First-principles data

When Tl2MgNpS4 (P2/m) is calculated with r2SCAN+rVV10, the separation of the two highest valence bands in the VBM spin channel is 0.14 eV.
When glassy (SnO2)0.74(ZnO)0.26 is calculated with r2SCAN+rVV10 (remark: a learned potential made the glass), the mass per unit volume is 6.43 g/cc.
We ran HSE06 on a learned potential's paths on interstitial S diffusion in Tl3TaS4 (I-43m) (path: the easiest) and found that its barrier height for migration is 0.50 eV.
In experiments on GeO2 (Pbcn), the bulk modulus is 256 GPa (powder, diamond-anvil X-ray diffraction). We ran PBEsol on α-PbO2-type germanium dioxide and found that its compression modulus is 240 GPa.
When zircon-type erbium phosphate is calculated with r2SCAN, the hole polaron coupling constant (Froehlich alpha) is 5.47, the binding energy of the hole polaron is 406 meV and the mean longitudinal optical phonon energy is 67 meV.
We ran r2SCAN+rVV10 on K8SnSb4 (Fd-3m) (300 K) and found that its phonon frequency below which 50% of the heat is carried is 23 cm^-1 and its phonon frequency below which 90% of the heat is carried is 74 cm^-1.
When interstitial H in Cd4TeSe2S (I-42m) is calculated with HSE06, the donor level (0/1+) above Ev is 1.54 eV and the donor ionization energy (0/1+) is 0.02 eV.
When Y3Rh2IrSn3 (P-62m) is calculated with r2SCAN, the calculated band gap is 0.00 eV.
We ran r2SCAN on Y3Ni4 (Immm) and found that its average atomic basin volume of yttrium from Bader analysis is 16.4 Å3 and its average atomic basin volume of nickel from Bader analysis is 20.6 Å3.
When a neutral Hg-site vacancy (VHg) (site 3 of 3) in Hg3Zn2SeTe4 (Imm2) (30-atom supercell, referenced to the pure elements) is calculated with r2SCAN+D3(BJ), the energy of formation is 1.62 eV.
Experimentally, RbBr (Fm-3m) has a cohesive energy of 3.05 eV per atom. We ran AFQMC on cohesion (with the RPA's size correction) on CsCl-type RbBr (Pm-3m) and found that its E_coh (AFQMC) is 3.10 eV per atom and its ratio of the correlation contribution to the total cohesive energy is 28 %.
When BaSbSe2F (P-1) is calculated with r2SCAN+rVV10 (remark: without LO-TO splitting), the ω_max(Γ) is 296 cm^-1.
When glassy 33.3Ga2O3·66.7HfO2 is calculated with r2SCAN+rVV10 (remark: a learned potential made the glass), the optical relative permittivity ε_opt is 3.94 and the static dielectric constant is 15.4.
When Mo8Cr (I4/mmm) (+1% isotropic strain within the (001) plane) is calculated with PET-OMAD-S (machine-learned potential), the energy relative to the unstrained structure is 4.116 meV atom⁻¹ and the half-trace of the in-plane stress tensor (compression negative) is 4.386 GPa.
When BaCo(SeO3)2 (Pnma) (300 K) is calculated with r2SCAN+U, the phonon frequency below which 50% of the heat is carried is 44 cm^-1 and the phonon frequency below which 90% of the heat is carried is 135 cm^-1.
We ran r2SCAN on ScPt5Sb (P4/mmm) (at 1.5 GPa) and found that its calculated band gap is 0.00 eV.
We ran r2SCAN on Ca3Ni2In5 (P4/mbm) and found that its plasma frequency is 3.72 eV, its RMS Fermi velocity is 4.96 ×10⁵ m/s, its figure of merit ρ0λ is 20.0 ×10⁻¹⁶ Ω m², its smallest intraband plasma frequency is 3.18 eV, its ħω_p (max) is 4.62 eV and its ρλ product along the best axis is 12.0 ×10⁻¹⁶ Ω m².
When the (302) surface of La4O4Se2S (Amm2) is calculated with r2SCAN (remark: may be polar), the surface formation energy is 0.75 J/m².
When Ca8AgAu2 (Cm) is calculated with r2SCAN, the ρ × λ (worst axis) is 29.5 ×10⁻¹⁶ Ω m².
We ran r2SCAN on Mg4GaSn (C2/m) and found that its width of the energy range where the principal components of Re ε differ in sign is 0.00 eV and its mean imaginary dielectric constant ε₂ due to interband transitions at wavelengths of 800 to 2500 nm is 47.
In experiments on MgSiN2 (Pna21), the band gap is 5.6 eV (X-ray emission and absorption). When orthorhombic MgSiN2 (Pna21) is calculated with LDA, the calculated band gap is 4.18 eV.
When ZnCo3Fe8O16 (P-4m2) is calculated with r2SCAN+U, the n-type DOS effective mass is 1.5 m_0, the effective conduction band density of states (300 K) is 4.5e+19 cm^-3, the splitting between the lowest CB and the next like-spin CB is 0.00 eV, the ΔE from CBM to opposite-spin CBM is 2.16 eV, the effective mass (holes) is 1.9 m_0 and the m*_DOS,h is 1.8 m_0.
We ran r2SCAN+D3(BJ) on CdI2-type silicon disulfide (-1.5% isotropic strain within the (0001) plane) and found that its frequency of the lowest Γ-point optical mode (negative values denote imaginary frequencies) is 244.6 cm^-1.
We ran r2SCAN shifted to the HSE06 gap + spin-orbit coupling on K2LaAcTe4 (P2/m) and found that its calculated onset–gap separation (E_onset − E_gap) is 0.44 eV, its direct absorption onset at α = 10 μm⁻¹ is 2.75 eV, its absorption coefficient at 589 nm from direct transitions is 0.00 per μm and its η_max of an ideal 0.5 μm thick solar cell (direct transitions only) is 10.4 %.
We ran vdW-DF2 on B27 titanium monosilicide and found that its frequency of the lowest Γ-point optical mode (negative values denote imaginary frequencies) is 152.8 cm^-1.
We ran r2SCAN on Ni3TiSe2S2 (Cmm2) and found that its C44 is 15.6 GPa, its C55 is 21.8 GPa and its C66 is 28.7 GPa.
We ran r2SCAN+rVV10 on La5PdBi2 (Pnma) and found that its Fermi-level DOS including spin-orbit effects is 0.84 per eV per atom.
We ran r2SCAN+rVV10 with HSE06 band edges on Pnma GeSe(100) on P42/mnm TiO2(100) and found that its VBM of GeSe relative to TiO2 is 2.99 eV and its CBM of GeSe relative to TiO2 is 0.947 eV.
When glassy 51SiO2·25GeO2·24SrO is calculated with r2SCAN+rVV10 (remark: a learned potential made the glass), the k_min(300 K) in the Cahill-Pohl model is 0.87 W/(m·K), the Cahill-Pohl minimum thermal conductivity at high temperature is 0.96 W/(m·K), the longitudinal sound velocity vl is 4.87 km s⁻¹ and the transverse acoustic velocity is 2.76 km s⁻¹.
When a K interstitial (K_i) in glassy Al25Si12.5O62.5 (at.%) (⟨…⟩ over sites) is calculated with HSE06 (remark: this method failed its lab check; a learned potential made the glass; HSE06 spreads holes too much in silica; the carrier often lies away from the defect), the donor level (0/1+) above Ev is 5.31 eV and the donor ionization energy (0/1+) is 0.43 eV.
We ran r2SCAN+U on YCr(BO3)2 (R-3) and found that its electron effective mass in the ab plane is 1.9 m_0 and its me* along c is 2.1 m_0.
We ran PBEsol on Zn7S4TeSe2 (Cm) and found that its formation energy per atom is -0.70 eV per atom.